Computed values

When Lu2CdO4 in Fd-3m is calculated with HSE06, the calculated direct gap Eg^dir is 3.83 eV.
We ran HSE06 on LiTaO3 in R-3c and found that its calculated E_gap is 4.76 eV. In experiments on LiTaO3 (R3c), the band gap is 4.7 eV.
When ordered Ga0.5Al0.5N in R3m, No. 160 (+0.8% biaxial strain parallel to (0001)) is calculated with PBE0@PBE, the calculated minimum direct band gap is 4.583 eV.
We ran HSEsol on ordered Sc0.5Al0.5N in P-4m2, No. 115 (+0.75% biaxial strain parallel to (100)) and found that its calculated E_gap is 3.34 eV.
When GaAl2AsSe3 in Pmm2 is calculated with r²SCAN+rVV10 with independent particles and HSE06's gap, where absorption reaches 1 per μm (remark: 0.43 eV above the gap), the threshold energy hν for an absorption coefficient of 1 per micron is 2.60 eV.
When K3TaNb2O9 in P4/mmm is calculated with PBEsol, the minimum optical phonon frequency ω_min at the Γ point (imaginary modes negative) is -178.9 1/cm.
When Si17P10S3 in Pm, No. 6 is calculated with r²SCAN, the mass density is 2.16 g/cm3, the decomposition energy (negative if stable) is 51 meV/atom and the atomization energy per atom is 4.25 eV per atom.
We ran PBEsol on HfNiGe in F-43m, No. 216 (-1.2% biaxial strain parallel to (001)) and found that its minimum optical phonon frequency ω_min at the Γ point (imaginary modes negative) is 194.7 1/cm, its average κL at 300 K is 20.70 W m⁻¹ K⁻¹, its lattice thermal conductivity perpendicular to the c axis at 300 K is 21.14 W m⁻¹ K⁻¹, its c-axis lattice thermal conductivity at 300 K is 19.83 W m⁻¹ K⁻¹ and its average κL at 300 K (isotopically pure) is 21.53 W m⁻¹ K⁻¹.
When nitrogen-site selenium (Se_{N}) (next to 1 Al, 1 Ga and 2 In) in InGa2Al3N6 in Pm, No. 6 (1 in every 12 substituted) is calculated with PBEsol, the calculated widest gap in the density of states around EF is 0.690 eV and the calculated highest occupied to lowest unoccupied eigenvalue gap is 0.000 eV.
We ran HSE06 on BiCdO2I in Cmcm, No. 63 and found that its ΔEf is -0.98 eV per atom.
When chalcopyrite CuAlS2 is calculated with PBEsol, the shear modulus (VRH average) is 35.92 GPa, the Hill-averaged Young's modulus is 95.23 GPa, the second-order elastic constant C11 is 119.7 GPa, the second-order elastic constant C12 is 74.05 GPa and the second-order elastic constant C13 is 77.06 GPa.
When RhAgCu2 in P4/mmm, No. 123 is calculated with AM05, the minimum optical phonon frequency ω_min at the Γ point (imaginary modes negative) is 47.96 1/cm.
We ran HSE06 on NaAsTe2 in C2/c, No. 15 and found that its calculated direct gap Eg^dir is 1.28 eV and its mass density is 4.61 g/cm3.
We ran r²SCAN on Gd5Pt2In4 in Pbam, No. 55 (remark: the magnetic order is undecided) and found that its maximum local magnetic moment is 7.38 μB, its saturation magnetisation μ_0M_s is 0.34 T, its magnitude of the spin polarisation P at the Fermi energy is 21 % and its lowest energy among non-FM spin configurations, referenced to FM is -7 meV per magnetic atom.
When SrCu2SiSe4 in Ama2 is calculated with PBE, the mass density is 4.86 g/cm3, the decomposition energy (negative if stable) is -3 meV/atom and the atomization energy per atom is 3.71 eV per atom.
We ran PET-MAD, anharmonic (SCPH), on a structure that the potential relaxed and DFT didn't on SrZnPF in P4/nmm, No. 129 (temperature: 300) and found that its static ω_min in the supercell (SCPH, ML potential, T = 300 K) is 47 1/cm, its lowest static phonon frequency among unit-cell-doubling modes at 300 K from SCPH using a machine-learning interatomic potential is 47 1/cm, its static frequency of the lowest Γ-point optical phonon, if polar, at 300 K from SCPH with a machine-learned potential is 72 1/cm, its degree of anharmonicity σ at 300 K from SCPH with a machine-learning potential is 0.26, its SCPH phonon free energy at 300 K using a machine learning interatomic potential is -11.1 meV/atom and its lowest temperature of dynamical stability from SCPH with an MLIP is 0.0 K.
When monoclinic Cu2GeS3 in Cc, No. 9 is calculated with r²SCAN, the ΔEf is -0.41 eV per atom. In experiments on it, the formation enthalpy is -213.7 kJ/mol (298 K, EMF with Cu4RbCl3I2 solid electrolyte).
We ran r²SCAN on shandite-type Ni3Sn2S2 and found that its mass density is 6.95 g/cm3, its decomposition energy (negative if stable) is 0 meV/atom, its atomization energy per atom is 4.16 eV per atom and its Fermi-level density of states is 0.40 per eV per atom. Experiment gives it a density of 6.97 g/cm³ (rhombohedral, calculated from X-ray cell).
When MnSbO4 in P2/c, No. 13 is calculated with PBEsol, the V/N is 10.8 Å^3/atom.
When Na7Cu4P4 in Pm, No. 6 is calculated with r²SCAN, the V/N is 20.4 Å^3/atom.
When hexagonal LiO in P6_3/mmc, No. 194 is calculated with PBEsol, the incompressibility is 79 GPa. As measured, LiO (P63/mmc) has a bulk modulus of 94.77 GPa (powder, synchrotron XRD in a diamond anvil cell to 57 GPa).
We ran HSE06 on Be2As2O7 in Imm2 and found that its calculated E_gap is 3.62 eV.
When C2P8S8 in P-1, No. 2 is calculated with r²SCAN+D4, the ΔEf is -0.03 eV per atom.
When KSbF4 in P4/nmm, No. 129 is calculated with r²SCAN+rVV10, the mass density is 3.72 g/cm3, the decomposition energy (negative if stable) is 304 meV/atom and the atomization energy per atom is 3.68 eV per atom.
We ran r²SCAN on Ba2Bi2O7 in Imma, No. 74 and found that its magnetization M is 0.00 Bohr magnetons per atom.
When MgWN2 in P6_3/mmc, No. 194 is calculated with r²SCAN+rVV10, the V/N is 9.6 Å^3/atom.
We ran PET-OMat-S (machine-learned potential) on AlBP2 in R3m, No. 160 (-2% uniaxial deformation along [11-20]) and found that its V/N is 16.0 Å^3/atom.
When WNbCSi in Pmm2, No. 25 is calculated with PET-OMat-S (machine-learned potential), the shear modulus (VRH average) is 93.55 GPa, the Hill-averaged Young's modulus is 246.1 GPa, the Hill-averaged Poisson ratio is 0.315, the longitudinal wave speed cL in a polycrystal is 6.029 km s⁻¹, the isotropic aggregate VS is 3.133 km s⁻¹ and the Debye temperature from elastic constants is 435.2 K.
When Ta2MoS6 in P3m1, No. 156 is calculated with r²SCAN, the bandwidth of hyperbolic dispersion is 0.40 eV, the chroma in the L*a*b* color space is 8, the colour coordinate a* is 0.00, the b* is -8, the minimum ħω_p over polarizations is 0.15 eV and the flat-surface solar absorptance is 65 %.
When Rb2CaVF6 in Fm-3m is calculated with r²SCAN+U (remark: the magnetic order is undecided), the magnetization M is 0.30 Bohr magnetons per atom.
We ran PBEsol on AuAg2In in P3m1 (remark: without LO-TO splitting) and found that its top zone-centre optical mode is 166 1/cm.
When cubic K2SiF6 in Fm-3m, No. 225 is calculated with HSE06, the calculated direct gap Eg^dir is 9.93 eV. As measured, it has an optical gap of 9.6 eV (powder, 7.3 K, exciton peak in synchrotron VUV luminescence excitation spectrum).